compound, space group, method, estimated energy of Ce³⁺'s lowest 4f-5d absorption [eV]
Cs2NaYI6, P2_1/c, "r2SCAN+U ΔSCF, scaled to measurement", 3.20
Na3LaH2O2, Pmma, "PBEsol ΔSCF, scaled to measurement", 2.49